Calculated properties

| Crystal | Symmetry | Case | Theory | Remark | Result | experiment |
|---|---|---|---|---|---|---|
| monoclinic magnesium metasilicate | C2/m | (100)-oriented surface, 5.2 Å thick film | HSE06@PBE | - | calculated direct band gap 4.784 eV | bulk MgSiO3 (enstatite, Pbca): band gap = 8.8 eV (300 K, normal-incidence specular reflectance) |
| tetragonal tin(IV) sulfide | I-42d | - | GGA-PBEsol | - | orientationally averaged effective hole mass (harmonic average) 0.560 m_e | - |
| C-doped Ga32In4N36 | - | - | VASP (PBE) | - | Et − Ev 0.3638 eV; log₁₀ of the hole capture constant cp -5.19 cm³/s; T_peak (DLTS) 156 K; radiative Cn 1.41 10⁻¹³ cm³/s | - |
| CaPbF6 | R-3 | - | r2SCAN+rVV10 | - | density ρ 4.84 g/cm³; energy relative to competing phases 29 meV per atom; cohesive energy Ec 4.26 eV per atom | - |
| tetragonal TaW2 | I4/mmm | - | GGA-PBEsol | - | lowest q = 0 optical phonon frequency ν_opt (minus sign if imaginary) 162.4 cm⁻¹; basal-plane ρe-ph at 300 K 3.358 μΩ·cm; phonon-limited resistivity along the c axis at 300 K 4.012 μΩ·cm; λe-ph 0.153; conduction-electron mean free path at 300 K 29.04 nm | - |
| zinc(II) selenide | - | uniaxially strained by +2% along [111] | GGA-PBE | - | average volume per atom 25 Å³ per atom | unstrained ZnSe (F-43m): volume = 22.55 Å³/atom (diffraction) |
| rock-salt lanthanum monoselenide | - | - | GGA-PBEsol | - | a-axis lattice constant 6.018 Å; density ρ 6.639 g/cm³; mean distance to the closest neighbouring atom 3.009 Å; average distance from Se to its 6 nearest neighbors 3.009 Å | a = 6.066 Å (NaCl type) |
| CaSi2H4I2 | P3m1 | - | r2SCAN meta-GGA | or more | m*e along the heaviest axis 50 m_e; mh* along the heaviest direction 50 m_e | - |
| trigonal Lu2NCl2 | P-3m1 | - | r2SCAN+rVV10 | - | transparency bandwidth above the lowest plasmon energy 0.00 eV; width of the photon-energy range with indefinite permittivity 1.22 eV; chroma C* 18; color coordinate L* 49; a* (+ red, − green) 15; yellowness (b*) 9 | - |
| rutile chromium(IV) oxide | - | (001)-oriented surface, 5.8 Å thick film | WC | doubtful: it includes the strain energy of another functional's geometry | E_surf 1.5 J/m^2 | - |
| trigonal TiSiC2 | P3m1 | - | PET-MAD-S 1.6 (machine-learned potential) | - | GH 97.26 GPa; aggregate Young's modulus Y (VRH) 249.0 GPa; elastic stiffness constant C11 355.0 GPa; elastic stiffness constant C12 126.8 GPa; elastic stiffness constant C13 127.8 GPa; elastic stiffness constant C33 248.3 GPa | - |
| rock-salt TlCl | Fm-3m | - | GGA-PBEsol | - | bulk modulus B0 23 GPa | TlCl (cubic, Pm-3m): bulk modulus = 23.6 GPa (single crystal, 293 K, from single-crystal elastic constants) |
| tetragonal CuAgBr2 | P4/mmm | - | BLYP | doubtful: it includes the strain energy of another functional's geometry | mixing energy relative to AgBr and CuBr in the Fm-3m structure 31.03 meV per atom | - |
| rhombohedral potassium niobium oxide | - | under biaxial strain of -2.25% in the (0001) plane | RPBE | - | ⟨σ∥⟩ (tension positive) -5.274 GPa | - |
| orthorhombic SrCaSi | Pnma | (010)-oriented surface, 7.3 Å thick film | GGA-PBE | - | surface ionization energy 2.9 eV | - |
| rhombohedral Na3(CO3)F | R32 | - | r2SCAN meta-GGA | - | r2SCAN-calculated ε_inf 2.17 | - |
| chalcopyrite magnesium silicon arsenide | - | - | r2SCAN meta-GGA | - | density ρ 3.59 g/cm³ | - |
| Li3PtPb | P-6 | - | r2SCAN meta-GGA | - | calculated VBM–CBM gap 0.0 eV | - |
| cubic BaLi | Pm-3m | - | GGA-PBEsol | - | longitudinal wave speed cL in a polycrystal 2.610 km/s; polycrystalline transverse sound velocity 1.558 km/s; θD from the mean sound velocity 149.5 K | - |
| orthorhombic NH4Li2Be2F7 | Pnma | - | r2SCAN+rVV10 | - | density ρ 2.14 g/cm³; energy relative to competing phases -1 meV per atom; cohesive energy Ec 4.47 eV per atom | - |
| rhombohedral Zn2Mn3O8 | R-3m | - | r2SCAN meta-GGA | - | density ρ 5.23 g/cm³; cohesive energy Ec 4.56 eV per atom | Zn2Mn3O8 (ordered spinel): density = 5.06 g/cm³ (X-ray density) |
| Tl knocked out of GaAs at −0.95% strain | - | - | PBEsol Born-Oppenheimer dynamics | - | displacement threshold energy 8.59 eV | - |
| KAg5Se | P-3 | - | r2SCAN+rVV10 | - | density ρ 6.89 g/cm³; energy relative to competing phases 186 meV per atom; cohesive energy Ec 2.94 eV per atom; density of states at the Fermi level 0.17 per eV per atom | - |
| cubic Ba2ZrTiO6 | Fm-3m | - | GGA-PBEsol | - | density ρ 6.27 g/cm³ | - |
| rhombohedral YbSiF6 | R-3 | - | r2SCAN meta-GGA | - | calculated direct band gap 0.45 eV | - |
| orthorhombic LiVF3 | Fddd | - | r2SCAN+rVV10 | - | density ρ 3.46 g/cm³; cohesive energy Ec 4.88 eV per atom | - |
| tetragonal Li9Zn2P2F7 | P4/nmm | - | r2SCAN meta-GGA | - | density ρ 3.08 g/cm³; energy relative to competing phases 34 meV per atom; cohesive energy Ec 3.89 eV per atom | - |
| orthorhombic potassium ferrate(V) | Fmm2 | - | r2SCAN meta-GGA | the crystal is unstable | energy required to liberate one O2 molecule 2.09 eV per molecule | - |
| monoclinic Nd3Pt7Sb4 | C2/m | - | a Pourbaix diagram (r2SCAN, with tabulated energies of ions and oxides) | - | fraction of non-O, non-H atoms dissolved or released as gas at pH 1 and 0.8 V 21 %; volume of oxygen-bearing solid decomposition products relative to the original volume at 0.8 V and pH 1 0.5; thermodynamic driving force for aqueous decomposition at pH 1 and a potential of 0.8 V 1.76 eV per atom | - |
| LiIrIn2 | Fm-3m | - | GGA-PBEsol | - | calculated VBM–CBM gap 0.0 eV | - |
| rhombohedral Zn2Mo3O8 | R3m | spin-restricted | r2SCAN meta-GGA | - | density ρ 6.14 g/cm³; cohesive energy Ec 5.16 eV per atom | - |
| tetragonal BaBe2N2 | I4/mcm | - | r2SCAN+rVV10 | - | average volume per atom 13 Å³ per atom | - |